Q: What does r2SCAN meta-GGA give for Li2Si2O5 [P2/c]?
A: The magnetic moment is 0.00 μB/atom.

Q: What does r2SCAN+rVV10 with HSE06 band edges give for Pt(001) on Ga2O3(01−12) (corundum structure)?
A: The electron barrier is 1.82 eV.
In experiments on Pt on Ga2O3 (β), the Schottky barrier for electrons is 1.58 eV (1.1e+17 carriers per cm³, n-type, ideality factor 1.03, I-V).

Q: What does r2SCAN meta-GGA give for Sc$_4$PSe$_3$ [No. 65]?
A: The resistivity times mean free path along worst axis is 23.1 ×10⁻¹⁶ Ω m².

Q: What does r2SCAN meta-GGA give for ordered BeGe$_{0.5}$Si$_{0.5}$As$_2$ [No. 82] (at 600 kelvin)?
A: The frequency below which heat is carried (50%) is 63 cm-1 and the frequency below which heat is carried (90%) is 136 cm-1.

Task: estimate the r2SCAN meta-GGA result for La8Sn5Te [I-4].
Answer: magnetisation 0.045 T and spin polarisation at Fermi level 47 %

Q: What does HSE06 hybrid DFT give for a (111) slab of C$_{10}$H$_8$CoN$_6$O$_4$S$_2$ [No. 2] (outermost layer H, subsurface CHO, CN (out of CHN) and CHN, from the bulk band edges)?
A: The surface electron affinity is 3.28 eV.

Q: What does r2SCAN meta-GGA give for BaSi2P2 [P42mc]?
A: The hole Frohlich coupling is 0.573, the hole polaron binding is 14 meV, the hole polaron mass is 0.35 m_e and the mean longitudinal polar phonon is 24 meV.

Q: What does r2SCAN+rVV10 give for Sr$_2$Sn$_2$N [No. 11]?
A: The shear modulus is 22.5 GPa, the Young's modulus is 57.8 GPa, the Poisson ratio is 0.29, the density is 5.20 g/cm³, the hydrostatic bulk modulus is 43.8 GPa and the universal anisotropy index is 1.1.

Q: What does r2SCAN meta-GGA give for La$_2$Pt$_4$Ga$_3$Sn [No. 115]?
A: The nearest neighbours (Pt–Ga) is 2.48 Å, the nearest neighbours (Pt–Sn) is 2.64 Å and the nearest neighbours (La–Pt) is 3.36 Å.

Q: What does r2SCAN with HSE06 band edges give for a Ge antisite on the Li site in Li$_2$SrGeS$_4$ [No. 121] (remark: further charges may be stable)?
A: The unpaired electrons (charge +3) is 0.00, the unpaired electrons (charge +1) is 0.00, the unpaired electrons (charge 0) is 1 and the unpaired electrons (charge -1) is 0.00.

Q: What does r2SCAN meta-GGA give for Mn$_2$CoSb [No. 44]?
A: The mean on site force constant (Mn) is 102 N/m, the mean on site force constant (Co) is 55 N/m and the mean on site force constant (Sb) is 146 N/m.

Q: What does r2SCAN meta-GGA give for Mo2CrPd8 [C2/m]?
A: The mean Bader charge (Mo) is 0.84 e, the mean Bader charge (Cr) is 1.00 e and the mean Bader charge (Pd) is -0.33 e.

Task: estimate the r2SCAN + spin-orbit coupling result for Ca$_6$Te$_5$Se [No. 12].
Answer: undoped Seebeck coefficient (best conducting, 900 K) -243 μV/K, undoped Seebeck coefficient (second, 900 K) -249 μV/K and undoped Seebeck coefficient (third, 900 K) -213 μV/K

Q: What does r2SCAN+rVV10 give for ordered AgGaTe$_{1.5}$Se$_{0.5}$ [No. 5]?
A: The energy of the cheapest swap of two unlike atoms is 1.12 eV.

Task: estimate the DD-r2SCANH with spin-orbit coupling result for Be$_4$GeTe$_5$ [No. 156].
Answer: excess of the least direct gap over the band gap by DD-r2SCANH 0.42 eV

Q: What does LAK give for FeB-type titanium monoboride?
A: The volume is 10.8 Å³/atom.
When it is measured, the volume is 10.67 Å³/atom (diffraction).

Task: estimate the PET-OMat-S (machine-learned potential) result for Fe$_3$Ga$_2$Al [No. 123].
Answer: lowest optical phonon at the zone centre (negative if imaginary) 124.1 cm⁻¹

Q: What does r2SCAN meta-GGA give for Ba2SiGeO6 [P21]?
A: The mean electronic relative permittivity is 2.947 and the long-wavelength refractive index (mean over directions) is 1.717.

Q: What does r2SCAN+rVV10 give for Fe$_2$PdS$_4$ [No. 8]?
A: The magnetic moment is 0.10 μB/atom.

Task: estimate the r2SCAN meta-GGA result for Pd$_5$Ge$_2$ [No. 15].
Answer: interband ε2 (0.5 eV) 87, interband ε2 (0.75 eV) 52, interband ε2 (1 eV) 41, interband ε2 (1.25 eV) 34, interband ε2 (1.5 eV) 25 and interband ε2 (2 eV) 18

Q: What does revPBE+D3 give for CaFeSi2O6 [C2/c] (remark: of the electrons alone, at long wavelengths)?
A: The refractive index is 4.62 and the birefringence is 5.62.
As measured, CaFeSi2O6 (C2/c) has a refractive index of 1.733 (powder, white light) and a size of the birefringence of 0.025 (hedenbergite, single crystal, at 589 nm, natural mineral, gamma minus alpha).

Task: estimate the r2SCAN meta-GGA result for a neutral Ag antisite on the Sn site (5-fold site) in Ba$_2$Ag$_4$Sn$_3$Bi [No. 115] (30-atom cell, chemical potentials of the pure elements).
Answer: formation energy 0.83 eV

Task: estimate the r2SCAN with HSE06 band edges result for an In self-interstitial in Sc$_4$In$_2$O$_9$ [No. 165] (at the chemical potential limit most favorable to the defect) (remark: further charges may be stable).
Answer: formation energy with Fermi level in mid gap 2.70 eV

Task: estimate the r2SCAN meta-GGA result for Hf$_3$NiRu$_2$GaAl$_2$ [No. 38].
Answer: absorption of a small sphere in water (400 to 700 nm) 12 μm²/μm³ and absorption of a small sphere in water (700 to 1350 nm) 4.1 μm²/μm³